Experimentally, InAgS2 (I-42d) has a band gap of 1.87 eV (300 K). Calculations on cubic InAgS2 in Fd-3m, #227 with HSE06 yield a theoretical band gap of 0.88 eV.
With r²SCAN+U, we obtain for monoclinic Fe2VO7P in Cm, #8 a site moments (Fe) of 3.44 μB and a site moments (V) of 0.13 μB.
With r²SCAN+rVV10 and r²SCAN, we obtain for orthorhombic ZnAg2I4 in Pmn2_1, #31 (remark: signs depend on the cell's orientation) a piezoelectric stress coefficient (e15) of 0.11 C/m², a piezoelectric stress coefficient (e24) of 0.12 C/m², a piezoelectric stress coefficient (e31) of 0.16 C/m², a piezoelectric stress coefficient (e32) of 0.12 C/m² and a piezoelectric stress coefficient (e33) of -0.17 C/m².
With HSE06, we obtain for orthorhombic TlNa3K2O4 in Pnnm, #58 a theoretical least direct gap of 2.75 eV, a theoretical band gap with spin-orbit coupling of 2.76 eV and a theoretical least direct gap with spin-orbit coupling of 2.76 eV.
With r2SCAN, we obtain for tetragonal BiAsO4 in I4_1/a, #88 a net moment of 0.00 μB/atom.
Calculations on Al2MgO4 spinel (+2% axial strain in the [110] direction) with PBEsol yield an energy relative to the unstrained cell of 2.979 meV/atom and a uniaxial stress, positive in tension of 4.964 GPa.
With r²SCAN+U, we obtain for trigonal PuCs2Cl6 in P-3m1, #164 a net moment of 0.44 μB/atom.
With r2SCAN, we obtain for monoclinic GdNaGe28Te6Se24 in Pm, #6 a density of 5.28 g/cm³, an energy above competing phases of 82 meV/atom and a cohesive energy of 3.37 eV/atom.
Calculations on tetragonal Zn2AuCuMg2Sc2 in P-4m2, #115 with r2SCAN yield a resistivity times mean free path along worst axis of 12.7 ×10⁻¹⁶ Ω m².
Calculations on langasite-type TaGa3Ba3Si2O14 with the RPA on formation and cohesion (on r²SCAN's orbitals) yield a cohesive energy by the RPA of 5.77 eV per atom and a formation energy by the RPA of -2.94 eV per atom.
Calculations on monoclinic WBr2Cl2 in C2/m, #12 with r²SCAN+U+rVV10 yield an electron density of states mass of 6.7 m_e, an effective density of conduction states at 300 K of 4.3e+20 per cm³, a distance to the next conduction band of its spin of 0.09 eV, a hole mass of 6.1 m_e, a hole density of states mass of 7.5 m_e and an effective density of valence states at 300 K of 5.2e+20 per cm³.
Calculations on orthorhombic PtIrRhNb in Pmmm, #47 with r2SCAN yield an absorption of a small sphere in water (400 to 700 nm) of 6.0 μm²/μm³ and an absorption of a small sphere in water (700 to 1350 nm) of 2.7 μm²/μm³.
With PBEsol, we obtain for monoclinic ZnGe2O5 in C2/c, #15 a volume of 11.4 Å³/atom.
Calculations on a tin-on-indium substitution in tetragonal ordered InAs0.5P0.5 in P-4m2, #115 (under the most favorable growth conditions for the defect) with r²SCAN+rVV10 with HSE06 band edges yield a formation energy with Fermi level at valence band top (charge +1) of -0.58 eV and a formation energy with Fermi level at valence band top (charge 0) of 0.30 eV.
With r²SCAN+D3(BJ)-ATM, we obtain for a neutral H interstitial in Sc2PBi in R-3m (28-atom cell, from the pure elements) a defect formation energy of 0.71 eV.
Experiment gives AgBr (Fm-3m) a shear modulus of 8.89 GPa (rock salt, 298 K, Hill average of single-crystal constants, ultrasonic pulse), a Young's modulus of 25.3 GPa, a C11 of 56 GPa (single crystal, 298 K), a C12 of 32.7 GPa (NaCl type, single crystal, 300 K, adiabatic), a C44 of 7.2 GPa (rock-salt, single crystal, 300 K) and a Poisson's ratio of 0.401 (treated as isotropic solid). Calculations on rock-salt AgBr in Fm-3m, #225 with PET-OMAD-S (machine-learned potential) yield a shear modulus (Hill average) of 9.37 GPa, a Young's modulus (Hill average) of 26.48 GPa, an elastic constant C11 of 74.31 GPa, an elastic constant C12 of 38.92 GPa, an elastic constant C44 of 5.94 GPa and a Poisson's ratio (Hill average) of 0.413.
Calculations on monoclinic PaIn3Br7 in Cm, #8 with r²SCAN+rVV10 yield an electrons per atom (filled shells, In 5s) of 1.9, a band centre from the valence band top (filled shells, In 5s) of -3.28 eV, an electrons per atom (filled shells, In 5p) of 0.9, an electrons per atom (filled shells, Pa 6d) of 2.2, an electrons per atom (filled shells, Pa 5f) of 1.8 and a band centre from the valence band top (filled shells, Pa 5f) of -1.18 eV.
With r2SCAN, we obtain for orthorhombic Mo4Sc2Si5 in Ibam, #72 a plasma frequency of 2.29 eV, a rms Fermi velocity of 2.66 ×10⁵ m/s, a resistivity times mean free path of 27.6 ×10⁻¹⁶ Ω m², a lowest plasma frequency of 1.51 eV, a highest plasma frequency of 3.17 eV and a resistivity times mean free path along best axis of 16.2 ×10⁻¹⁶ Ω m².
Calculations on tetragonal Pt3Rh5 in P4/mmm, #123 with r2SCAN yield a net moment of 0.03 μB/atom.
Calculations on trigonal Mo2NbSe2Te4 in P3m1, #156 (-3% biaxial strain parallel to (0001)) with r²SCAN+rVV10 yield a volume of 24.0 Å³/atom.
Calculations on Ca2LaPt2 in P21/m with r2SCAN yield a theoretical band gap with spin-orbit coupling of 0.00 eV.
With MACE-MPA-0 (machine-learned potential), we obtain for trigonal SnCuNi3Ca2Si in P3m1, #156 a shear modulus (Hill average) of 33.43 GPa, a Young's modulus (Hill average) of 85.38 GPa, an elastic constant C11 of 158.3 GPa, an elastic constant C12 of 66.17 GPa, an elastic constant C13 of 25.34 GPa and an elastic constant C33 of 77.12 GPa.
With r2SCAN, we obtain for tetragonal GaZn4Ca2Ge3 in P-4m2, #115 a states at the Fermi level of 0.18 per eV per atom.
Calculations on triclinic ZnZr6O in P-1, #2 with r2SCAN yield a plasma frequency of 2.35 eV, a rms Fermi velocity of 2.63 ×10⁵ m/s, a resistivity times mean free path of 25.1 ×10⁻¹⁶ Ω m², a lowest plasma frequency of 2.02 eV, a highest plasma frequency of 2.55 eV and a resistivity times mean free path along best axis of 21.4 ×10⁻¹⁶ Ω m².
With r²SCAN+rVV10, we obtain for amorphous Si77Y18Ca5 oxynitride with 43% N (remark: a learned potential made the glass; this method failed its lab check; its conductivities tend to be low) a Allen-Feldman thermal conductivity (100 K) of 0.397 W/(m K), a Allen-Feldman thermal conductivity (150 K) of 0.576 W/(m K), a Allen-Feldman thermal conductivity (200 K) of 0.706 W/(m K), a Allen-Feldman thermal conductivity (250 K) of 0.802 W/(m K), a Allen-Feldman thermal conductivity (400 K) of 0.974 W/(m K) and a Allen-Feldman thermal conductivity (500 K) of 1.04 W/(m K).
Calculations on CsAlSiO4 in Pna21 with r2SCAN (remark: signs depend on the cell's orientation) yield a second-harmonic coefficient (d32) of -0.29 pm/V, a second-harmonic coefficient (d33) of 0.24 pm/V and a second-harmonic coefficient (d31) of -0.01 pm/V.
With SCAN+rVV10, we obtain for trigonal Al2CaSiGeO8 in P3, #143 (remark: doubtful) a hole mass (harmonic mean over directions) of 5.387 m_e.
Calculations on monoclinic NbAm2KO6 in C2/m, #12 with r2SCAN yield a largest spin moment within a sphere of 5.43 μB.
With r2SCAN, we obtain for tetragonal Ru4NbSc3 in I4/mmm, #139 an interband ε2 (0.5 eV) of 31, an interband ε2 (0.75 eV) of 21, an interband ε2 (1 eV) of 9.4, an interband ε2 (1.25 eV) of 9.0, an interband ε2 (1.5 eV) of 18 and an interband ε2 (2 eV) of 23.
With r2SCAN, we obtain for tetragonal UCs2O4 in I4/mmm, #139 (+1.5% biaxial strain parallel to (001)) (remark: without LO-TO splitting) a top optical phonon of 683 cm-1.
Experiment gives Li2S (Fm-3m) a volume of 15.62 Å³/atom (diffraction). With WC, we obtain for antifluorite Li2S a volume of 15.4 Å³/atom.
Calculations on a (001) slab of Sc3Se (roughly 8 Å in thickness, outermost Sc sites occupied by Al) with HSE06 yield a theoretical band gap of 0.00 eV.